DFT results

Measurements on GeS2 (I-42d) find a volume of 22.88 Å³/atom (diffraction). germanium(IV) sulfide (GeS2) in Cmc21 was studied in rVV10, where its volume equals 20.4 Å³/atom.

Experimentally, CaO (Fm-3m) has a static permittivity of 11.1 (infrared dielectric response). rock-salt calcia in Fm-3m was studied in r²SCANh, where its static dielectric constant equals 13.4.

Within HSE06, Sr4MgSe5 in R-3m (on the lattice of Ca4MgSe5) is found to have a calculated smallest direct gap of 3.429 eV.

A neutral vacancy on the carbon sublattice (next to 1 Hf, 3 Nb and 2 Ta) in HfTa2Nb2C5 in C2/m (30-atom simulation cell, with respect to the elemental phases) was studied in PET-OMat-S (machine-learned potential), where its formation energy equals 0.26 eV.

Within PBE0, Sr3Cu2Sc2O5S2 in I4/mmm is found to have a formation energy of -2.57 eV/atom.

Within r²SCAN+rVV10 shifted to the HSE06 gap, NpI2Cl5 in P-1 is found to have a calculated onset above band gap of 0.06 eV, a direct absorption at 589 nm of 6.7 per μm and an efficiency of an ideal solar cell 0.5 μm thick by direct absorption of 24.8 %.

Within r²SCAN with HSE06 band edges, Mg on La's site in La2Zr2O7 in Fd-3m (in the growth that favours it most) (remark: further charges may be stable) is found to have a formation energy with Fermi level at valence band top (charge +1) of 1.79 eV, a formation energy with Fermi level at valence band top (charge 0) of 2.49 eV and a formation energy with Fermi level at valence band top (charge -1) of 3.31 eV.

ordered Mg0.5Zn0.5O in P3m1 was studied in r²SCAN, where its calculated non-polar reference's band gap equals 3.38 eV.

SrCa3Sn2O8 in Pm was studied in rigid-ion Morse (force field), where its volume equals 13.6 Å³/atom.

Th2CuC2 in I4/mmm was studied in r²SCAN, where its mean interband ε2 from 800 to 2500 nm equals 9.8.

Within HSE06, a lithium substitutional on gallium neighboring a vacancy on the oxygen sublattice in monoclinic gallia is found to have a net spin moment (charge +2) of 2 μB, a net spin moment (charge +1) of 1 μB, a net spin moment (charge 0) of 0 μB and a net spin moment (charge -2) of 0 μB.

A chemically disordered alloy of Cr0.375Ca0.625O in Fm-3m was studied in r²SCAN (remark: The cell didn't keep the structure that is given, since it was strained by 5%, so its values are those of a distorted form), where its mean lengths of the given structures bonds (Ca–O) equals 2.38 Å and its mean lengths of the given structures bonds (Cr–O) equals 2.29 Å.

Within r²SCAN, TaVNb2W2C6 in Amm2 is found to have a density of states within about 0.4 eV of the Fermi level of 0.459 states/eV per atom and a highest zone-centre vibration of the computed cell of 673.2 cm⁻¹.

A vacancy on the aluminum site in glassy Al42.86N14.29O42.86 (averaged over sites) was studied in r²SCAN (remark: the same calculation in HSE06 failed its lab check in oxides; a learned potential made the glass), where its transition level above valence band (-1/-2) equals 1.27 eV, its transition level above valence band (-2/-3) equals 1.81 eV and its transition level above valence band (-1/-3) equals 1.54 eV.

Within r²SCAN, K3CdZn2F9 in P-3m1 is found to have a distance to the next valence band of 0.00 eV.

Al4NP3 in Amm2 was studied in PBEsol, where its longest distance from N to its first shell of neighbours equals 2.112 Å.

Ag4SF4 in C2/m was studied in HSE06, where its calculated band gap equals 0.00 eV.

Sc4NbN5 in Immm was studied in r²SCAN, where its permittivity at 633 nm (ε1) equals -2.6 and its permittivity at 633 nm (ε2) equals 4.8.

MoRh6Sn in P4/mmm was studied in PET-OMAD-S (machine-learned potential), where its shear modulus (Hill average) equals 130.6 GPa, its Young's modulus (Hill average) equals 332.6 GPa, its elastic constant C11 equals 415.6 GPa, its elastic constant C12 equals 126.3 GPa, its elastic constant C13 equals 184.5 GPa and its elastic constant C33 equals 384.4 GPa.

Within r²SCAN+rVV10, tetragonal Ta4N5(001)/cubic CaO(100) is found to have a shortest distance across of 2.41 Å and an interface dipole of 1.71 eV.

AgZnGaF6 in P-31c was studied in r²SCAN, where its electron Frohlich coupling equals 3.69, its electron polaron binding equals 153 meV, its electron polaron mass equals 1.1 m_e, its hole Frohlich coupling equals 11.9 and its mean longitudinal polar phonon equals 39 meV.

Rb2LiGdF6 in Fm-3m was studied in r²SCAN + SOC, where its orbital moments (spins along a, Gd) equals 0.012 μB.

Within r²SCAN, Ti2Pd9Sb in P4/mmm is found to have a states at Fermi level with spin-orbit coupling of 0.40 per eV per atom.

Within r²SCAN, Pd5Pt5Al2 in C2/m is found to have a states at Fermi level with spin-orbit coupling of 0.72 per eV per atom.

Within PBEsol, Ti2PdNi3Al2 in P-4m2 is found to have a lowest optical phonon at the zone centre (negative if imaginary) of 67.81 cm⁻¹.

V2O2(AsO4) in P212121 was studied in r²SCAN+U, where its nearest neighbours (V–O) equals 1.65 Å and its nearest neighbours (As–O) equals 1.67 Å.

a tetragonal CdGeAs2(110)/tetragonal MgGeAs2(110) stack was studied in r²SCAN+rVV10 (remark: not checked against measurements), where its valence offset (film less substrate) equals 0.33 eV and its conduction offset (film less substrate) equals -0.77 eV.

AgZn19Ge20N40 in P1 was studied in r²SCAN (remark: the magnetic order is undecided), where its largest atomic moment equals 0.26 μB, its magnetisation equals 0.01 T and its lead of parallel spins over the best other order equals 0.0 meV per magnetic atom.

SrCa3Mn4O12 in Pmc21 was studied in r²SCAN, where its largest atomic moment equals 2.40 μB, its magnetisation equals 0.00 T and its lead of parallel spins over the best other order equals -50 meV per magnetic atom.

Within r²SCAN+rVV10, the (114) surface plane of CuAl3PN5 in I-42m (remark: may be polar) is found to have a surface energy of 2.86 J/m2.

Within r²SCAN+rVV10, rhombohedral Bi2Te3(0001)/rhombohedral SnSb2Te4(0001) is found to have a work of separation of 0.32 J/m² and a shortest distance across of 3.89 Å.

Tb2CuGe6 in Amm2 was studied in r²SCAN, where its plasma frequency equals 3.90 eV, its rms Fermi velocity equals 7.29 ×10⁵ m/s, its resistivity times mean free path equals 25.6 ×10⁻¹⁶ Ω m², its lowest plasma frequency equals 2.89 eV, its highest plasma frequency equals 4.42 eV and its resistivity times mean free path along best axis equals 21.6 ×10⁻¹⁶ Ω m².